Cu2Bi5O12 (C2/m, no. 12) by r2SCAN+U => 2p orbital population per O atom (occupied states) 5.0, band center ε_2p − EF of occupied O states -2.99 eV
Mn2Ba2RbF11 (I4/mmm, no. 139) by r2SCAN+U => atomic volume 17 A^3/atom
GaMnGe (001) (P4/nmm, no. 129) by DFT (r2SCAN) => work function Φ 4.8 eV
Co7Ba6F26 (Cm, no. 8) by hybrid DFT (HSE06) => calculated band-gap energy 4.8 eV
a-Dy0.6Al0.4O1.5/4H-SiC by dielectric-dependent PBE0 (remark: a learned potential made the glass; 4f levels left out) => calculated insulator band gap 6.259 eV
NbHfSi2P2 (P4mm, no. 99) by DFT (r2SCAN) => Fermi-level DOS including spin-orbit effects 0.23 per eV per atom, atomisation energy per atom including spin-orbit effects 5.51 eV atom⁻¹
Mn5MgO9F (P1, no. 1) by r2SCAN+U => Weiss constant θ 91 K
Sn2SrSb (P4/mmm, no. 123) by r2SCAN+rVV10 (remark: metallic, and in good metals electrons carry most of the heat) => ratio of bulk modulus to shear modulus 2.28, compressional wave velocity 3.40 km s⁻¹, transverse elastic wave velocity vt 1.78 km s⁻¹, average speed of sound 2.00 km s⁻¹, Debye temperature 195 K, minimum lattice thermal conductivity 0.42 W m-1 K-1
lanthanum oxyorthosilicate (La2SiO5) (P2_1/c, no. 14), La 3d5/2 core level by hybrid DFT (HSE06) => core-level-to-VBM binding energy difference 827.07 eV
Al2PtCa (R3m, no. 160) by DFT (r2SCAN) => L* (CIELAB colour) 80, CIE a* -9, b* 17, chroma in the CIE L*a*b* colour space 19
3R-CuLaO2 by DFT (r2SCAN) => atomic volume 18 A^3/atom [experiment: volume = 18.10 Å³/atom (diffraction)]
ordered Al1.5Ga0.5SbBi (Fmm2, no. 42), -3% [010] uniaxial strain, lateral dimensions fixed by CAM-B3LYP+SOC => min. optical phonon freq. at Γ (imag. as negative) 63.77 cm^-1
Ag2CdO4 (I41/a), N on O's site, in equilibrium with the phases into which the crystal would decompose by r2SCAN with HSE06 band edges => formation energy ΔEf with the Fermi level at the center of the bandgap 4.49 eV
KVMoF6 (P312) by r2SCAN+U => effective mass of conduction electrons within the a–b plane 0.74 m0, electron effective mass along the c axis 0.78 m0
lead metaantimonate (PbSb2O6) (C2/m, no. 12) by DFT (PBEsol) => vt (polycrystal) 2.509 km s⁻¹, θD from elastic constants 336.1 K
ordered SrSe0.8Te0.2 (I4/m, no. 87) by PET-MAD-S 1.6 (machine-learned potential) => bulk modulus 42 GPa
ordered Sc0.75Al0.25N (R-3m, no. 166) by DFT (r2SCAN) => atomic volume 11 A^3/atom
MgTiSiO5 (Cc) by DFT (r2SCAN) => NLO coefficient d_powder 5.92 pm/V, maximum second-order NLO coefficient d for co-polarized fundamental and SH waves 13.2 pm/V, nonlinear optical Miller delta δM 0.244 pm/V
K2Li2PuO4 (C2/m) by r2SCAN+U => Li quadrupolar coupling magnitude 0.090 MHz, highest nuclear quadrupole resonance frequency of lithium 0.045 MHz
TaCuCa2O6 (P2_1/m, no. 11) by DFT (r2SCAN) => volume-normalized absorption cross section of a small nanosphere in water (400–700 nm) 16 μm²/μm³, volume-normalized absorption cross section of a small nanosphere in water (700–1350 nm) 6.7 μm²/μm³
BiCaO3 (P2_1/c, no. 14), missing Bi atom, Wyckoff position 2a at (0, 0, 0), chemical potentials set by the host's decomposition phases by r2SCAN with HSE06 band edges (remark: further charges may be stable; The perfect crystal gains by a distortion that a defect or a carrier set off in another calculation, so it is probably unstable at 0 K, and these numbers are for the undistorted form) => energy of formation for net charge +3 with the electron chemical potential at the VBM -0.62 eV, energy of formation for net charge +1 with the electron chemical potential at the VBM 0.53 eV, energy of formation for net charge -1 with the electron chemical potential at the VBM 1.93 eV
MgAg2Cl6 (P2_1/c, no. 14) by r2SCAN+rVV10 => 4d orbital population per Ag atom (occupied states) 9.5, centroid of the occupied Ag 4d PDOS (E_VBM = 0) -3.21 eV, 3p orbital population per Cl atom (occupied states) 5.5, centroid of the occupied Cl 3p PDOS (E_VBM = 0) -2.38 eV
Al2PdHf (P4/mmm, no. 123) by DFT (r2SCAN) => absorptive part of the interband relative permittivity at 3 eV 12, absorptive part of the interband relative permittivity at 5 eV 11
K3NaRu2O8 (C2/c) by r2SCAN shifted to the HSE06 gap => RI at 589 nm (almost normal to the bc plane) 1.99, refractive index nb at 589 nm 2.00, n (λ = 589 nm, E at 7° to c) 2.03